According to DFT (r2SCAN), ordered Cs1.5K0.5S [No. 44] has a calculated smallest direct band-gap energy E_g,dir of 1.18 eV.
At the hybrid DFT (HSE06) level, Cu3TaPdTe4 [No. 215] shows a calculated smallest direct band-gap energy E_g,dir of 1.80 eV.
At the r²SCAN+rVV10 level, RbInI2 [P4/mmm] shows a calculated smallest direct band-gap energy E_g,dir of 2.96 eV.
According to hybrid DFT (HSE06), TeO2 [No. 152] has a calculated smallest direct band-gap energy E_g,dir of 3.85 eV. In experiments on TeO2 (alpha-TeO2 (paratellurite), P41212), the smallest direct gap is 3.79 eV (powder, diffuse reflectance spectroscopy).
At the HSEsol level, K2LiScP2 [No. 115] shows a calculated smallest direct band-gap energy E_g,dir of 2.76 eV, a theoretical density of 2.22 g/cm³ and an energy above the lowest-energy combination of other phases of -26 meV atom⁻¹.
At the hybrid DFT (HSE06) level, Cu3InI6 [No. 162] shows a calculated smallest direct band-gap energy E_g,dir of 0.42 eV.
At the r²SCAN0 level, Li2SiF6 [No. 149] shows a calculated smallest direct band-gap energy E_g,dir of 12.66 eV, a theoretical density of 3.03 g/cm³ and an energy above the lowest-energy combination of other phases of 23 meV atom⁻¹. Experiment gives Li2SiF6 (trigonal, P321) a density of 2.914 g/cm³ (X-ray density).
According to hybrid DFT (HSE06), SbIO6 [No. 146] has a calculated smallest direct band-gap energy E_g,dir of 4.18 eV.
At the hybrid DFT (HSE06) level, BiGeSbO6 [No. 149] shows a calculated smallest direct band-gap energy E_g,dir of 4.18 eV.
According to hybrid DFT (HSE06), Ca2Zn2P2Te [No. 160] has a calculated smallest direct band-gap energy E_g,dir of 1.44 eV.
According to hybrid DFT (HSE06), CdInGaTe4 [No. 82] has a calculated smallest direct band-gap energy E_g,dir of 1.81 eV.
According to HSEsol, Al2BAs3 [No. 36] has a calculated smallest direct band-gap energy E_g,dir of 2.14 eV, a theoretical density of 4.20 g/cm³ and an energy above the lowest-energy combination of other phases of 107 meV atom⁻¹.
At the hybrid DFT (HSE06) level, BaMgAs2O7 [P-1] shows a calculated smallest direct band-gap energy E_g,dir of 5.39 eV.
According to r²SCAN+D4, Lu(OH)Cl2 [P-1] has a calculated smallest direct band-gap energy E_g,dir of 6.18 eV.
At the hybrid DFT (HSE06) level, KCdAs [P4/nmm] shows a calculated smallest direct band-gap energy E_g,dir of 0.83 eV.
At the hybrid DFT (HSE06) level, Ba5Ga2Se8 [No. 64] shows a calculated smallest direct band-gap energy E_g,dir of 2.85 eV.
According to hybrid DFT (HSE06), cubic antiperovskite Li3HS has a calculated smallest direct band-gap energy E_g,dir of 5.75 eV.
According to DFT (r2SCAN), ReAlSi [Cmcm] has a calculated smallest direct band-gap energy E_g,dir of 0.92 eV.
According to hybrid DFT (HSE06), CsKO2 [P-62m] has a calculated smallest direct band-gap energy E_g,dir of 3.96 eV.
At the hybrid DFT (HSE06) level, LuNbN2 [No. 194] shows a calculated smallest direct band-gap energy E_g,dir of 0.73 eV.
At the DFT (PBE) level, Pb7S2I10 [No. 6] shows a calculated smallest direct band-gap energy E_g,dir of 1.98 eV.
According to hybrid DFT (HSE06), KNa(BF4)2 [No. 155] has a calculated smallest direct band-gap energy E_g,dir of 10.10 eV, a theoretical density of 2.35 g/cm³ and an energy above the lowest-energy combination of other phases of 8 meV atom⁻¹.
According to hybrid DFT (HSE06), Ba2PtO [P63/mmc] has a calculated smallest direct band-gap energy E_g,dir of 2.16 eV.
According to DFT (r2SCAN), CsRb(SCN)2 [No. 1] has a calculated smallest direct band-gap energy E_g,dir of 4.52 eV.